In experiments on C10H2Cl2O2S2 (P21/c) at ambient pressure, the volume is 14.55 Å³/atom (100 K, diffraction). PET-OMat-S+D3(BJ) (machine-learned potential) gives monoclinic C10H2Cl2O2S2 in P21/c, no. 14 (under 2 GPa) a V/N of 12.3 A^3/atom.
r²SCAN with HSE06 band edges gives a Ga vacancy in orthorhombic perovskite lanthanum gallate (growth conditions giving the lowest defect formation energy) (remark: further charges may be stable) an energy of formation for net charge +1 with the electron chemical potential at the VBM of 3.98 eV, an energy of formation for net charge -1 with the electron chemical potential at the VBM of 6.58 eV, an energy of formation for net charge -2 with the electron chemical potential at the VBM of 7.72 eV and an energy of formation for net charge -3 with the electron chemical potential at the VBM of 9.06 eV.
r²SCAN+U+rVV10 gives SnVF2 in C2/m a closest V–F contact distance of 2.08 Å and a smallest tin–tin separation d_min of 3.17 Å.
hybrid DFT (HSE06) gives tetragonal Ca4ZnO5 in I4, no. 79 (+0.5% (001) biaxial strain) a V/N of 13.2 A^3/atom.
r²SCAN+rVV10 predicts that tetragonal Ba3Sc2O5I2 in I4/mmm, no. 139 has a hull distance of 8 meV per atom, an atomization energy per atom of 5.87 eV atom⁻¹, a crystal density of 5.48 g cm⁻³ and a formation energy with SOC of -3.173 eV atom⁻¹.
DFT (r2SCAN) gives BaY2PdO5 in P4/mbm a m_e* of 3.90 m0.
DD-r²SCANH+SOC gives tetragonal Cs3Ag2Cl2Br3 in I4/mmm, no. 139 (-2% uniaxial strain parallel to [110]) a calculated energy gap of 5.42 eV.
PBEsol+DMFT at 600 K with a fixed double counting, paramagnetic gives cubic Sc12Co6Te in Im-3, no. 204 an E_g (DMFT, paramagnetic) of 0.0 eV, a mass renormalisation factor within DMFT of 1.14, a Sommerfeld parameter γ per f.u. in dynamical mean-field theory (DMFT) of 41.3 mJ/(mol K²), a maximum root-mean-square z component of the instantaneous local moment in DMFT of 1.40 μ_B and a largest PM-state long-lived site magnetic moment along one axis calculated with DMFT of 0.14 μ_B.
Experimentally, unstrained ZnTe (zinc blende, F-43m) has a hole mass of 0.6 m_e (single value). TASK predicts that wurtzite ZnTe in P63mc (+3% biaxial strain in the (11-20) plane, other dimensions held) has a directionally averaged hole effective mass (harmonic mean) of 0.333 m0.
rMS-RPBEl predicts that tetragonal B2PAs in P-4m2, no. 115 (-1.2% uniaxial strain parallel to [100]) has an elastic strain energy of 2.091 meV per atom and a σ (uniaxial, tension positive) of -4.301 GPa.
DFT (r2SCAN) predicts that amorphous Al57Si26B10Y7 oxide (remark: a learned potential made the glass) has a dielectric constant κ (static) of 6.838.
DFT (r2SCAN) gives monoclinic Ba4CoS5 in P21/m, no. 11 a maximum local moment m_max of 2.20 μ_B, a μ_0M_s of 0.00 T and a magnetic energy difference ΔE = E_other − E_FM (lowest-energy other order) of -125 meV per magnetic atom.
hybrid DFT (HSE06) predicts that orthorhombic Ba4InTaO8 in Cmmm, no. 65 has a calculated energy gap of 4.88 eV.
DFT (r2SCAN) predicts that a neutral In vacancy in tetragonal SrMgIn3 in I-4m2, no. 119 (Wyckoff position 4e at (0, 0, 0.39), In-rich limit) has an unrelaxed formation energy E_f of 1.38 eV.
DFT-PBEsol predicts that a Sc substitutional on Mo in trigonal TaMoSi2C4 in P3m1, no. 156 (on 1 of 4 sublattice sites) has an average DOS within approximately ±0.4 eV of the Fermi level of 0.359 states/eV per atom.
r²SCAN+rVV10 with HSE06 band edges predicts that the Cr(110)/1L-MoTe2 junction (remark: this method failed a lab check: a barrier's change between two contacts, against spectra) has an electron Schottky barrier of 0.718 eV and a hole Schottky barrier of 0.658 eV.
DFT (r2SCAN) gives hexagonal CaLaPd8B2 in P6/mmm, no. 191 a shear modulus of elasticity of 56.5 GPa, a modulus of elasticity of 150 GPa, a Poisson ratio (ν) of 0.32, a crystal density of 8.99 g cm⁻³, an inverse volume compressibility of 141 GPa and an A_U of 0.32.
DFT (r2SCAN) gives ErZn12 on SiGe(110) an interfacial energy of 0.81 J/m².
r²SCAN+rVV10 predicts that monoclinic CuAsTe (110) in C2/c, no. 15 has a γ_surf of 0.41 J/m².
r²SCAN shifted to the HSE06 gap predicts that cubic LiTcF6 in Fm-3m, no. 225 has a static index of refraction (electronic only) of 1.67, an ε_∞ of 2.80, a n(589 nm) of 2.07, a direct absorption onset at α = 1 μm⁻¹ of 2.03 eV, a calculated absorption onset relative to the band gap of 0.28 eV and a direct absorption onset at α = 10 μm⁻¹ of 2.03 eV.
DFT (r2SCAN) predicts that skutterudite rhodium triphosphide (110) (terminated by half a plane of P over 2 P) has a work function of 4.96 eV.
r²SCAN shifted to the HSE06 gap predicts that monoclinic barium pyroborate (Ba2B2O5) in P21/c, no. 14 has a refractive index for 589 nm light polarised parallel to the b-axis of 1.66, an index of refraction at 24° to the a-axis for a wavelength of 589 nm of 1.69 and a refractive index n for 589 nm light polarised at 39° to the c axis of 1.70.
r²SCAN shifted to the HSE06 gap predicts that trigonal BaSnPoO6 in P312, no. 149 has an ordinary index n_o at 589 nm (E ⊥ c) of 1.98 and a refractive index n_c at 589 nm of 1.92.
r²SCAN+rVV10 predicts that monoclinic BaRhPtBi2 in P21/m, no. 11 has a real part ε_1 of the complex permittivity for 633 nm light of -3.9 and an imaginary relative permittivity (2nk) at 633 nm of 12.
r²SCAN+rVV10 predicts that trigonal Li2PuBr6 in P-31c, no. 163 has a hull distance of 0.0 meV per atom, an atomization energy per atom of 3.42 eV atom⁻¹, a crystal density of 4.86 g cm⁻³ and a formation energy with SOC of -1.671 eV atom⁻¹.
DFT (r2SCAN) predicts that cubic Y5Ru3Ga2 in I213, no. 199 has a real part ε_1 of the complex permittivity for 633 nm light of 7.8 and an imaginary relative permittivity (2nk) at 633 nm of 22.
r²SCAN+rVV10 gives CsAlGeSe3 in Cmcm a hull distance of 96 meV per atom, an atomization energy per atom of 3.70 eV atom⁻¹ and a crystal density of 4.47 g cm⁻³.
r²SCAN+U gives Cr4OF11 in C2 a bulk modulus B of 50 GPa.
DFT-PBEsol gives monoclinic KRbCu2ZrTe4 in P2, no. 3 a bulk modulus B of 26 GPa.
DFT (r2SCAN) gives orthorhombic cadmium selenate (CdSeO4) in Pmn21, no. 31 a unit cell dimension a of 6.620 Å, a b of 4.954 Å, a cell length c of 4.981 Å, a crystal density of 5.192 g cm⁻³, a ⟨d_NN⟩ of 1.753 Å and a shortest interatomic distance of 1.640 Å.
HSE06 + spin-orbit coupling gives In0.0625Al0.9375As0.5625P0.4375/Al0.0625Ga0.9375As0.75P0.25 on GaAs(001) a band offset CBM(Al0.0625Ga0.9375As0.75P0.25) − CBM(In0.0625Al0.9375As0.5625P0.4375) of 0.202 eV, a band offset VBM(In0.0625Al0.9375As0.5625P0.4375) − VBM(Al0.0625Ga0.9375As0.75P0.25) of -0.583 eV, a calculated band gap E_g of In0.0625Al0.9375As0.5625P0.4375 of 1.950 eV and a calculated band gap E_g of Al0.0625Ga0.9375As0.75P0.25 of 1.568 eV.
r²SCAN+rVV10 with HSE06 band edges predicts that a N substitutional on Se in rhombohedral ordered Mg0.8Zn0.2Se in R3m, no. 160 (Wyckoff position 3a at (0, 0, 0.75), chemical potentials most favourable to the defect) (remark: further charges may be stable) has an energy of formation for net charge +2 with the electron chemical potential at the VBM of 2.72 eV, an energy of formation for net charge +1 with the electron chemical potential at the VBM of 2.73 eV, an energy of formation for net charge 0 with the electron chemical potential at the VBM of 2.42 eV and an energy of formation for net charge -1 with the electron chemical potential at the VBM of 3.16 eV.